{"compound": "tetragonal Co2(CN2)N", "space_group": "#115", "system": "double counting: fixed, bands: r2scan, kelvin: 600", "method": "r2SCAN+DMFT at 600 K with a fixed double counting, paramagnetic", "band gap of the paramagnetic state from DMFT [eV]": 0.0, "largest persistent on-site moment along one axis in the paramagnetic DMFT solution [μ_B]": 0.88, "largest instantaneous local magnetic moment along one axis from DMFT [μ_B]": 1.75}
{"compound": "orthorhombic CoTe2", "space_group": "Pnnm", "system": "double counting: fixed, bands: r2scan, kelvin: 600", "method": "r2SCAN+DMFT at 600 K with a fixed double counting, paramagnetic", "band gap of the paramagnetic state from DMFT [eV]": 0.0, "largest persistent on-site moment along one axis in the paramagnetic DMFT solution [μ_B]": 0.56, "largest instantaneous local magnetic moment along one axis from DMFT [μ_B]": 1.43, "experiment": "CoTe2 (Pnnm): band gap 0 eV (a metal, no gap)"}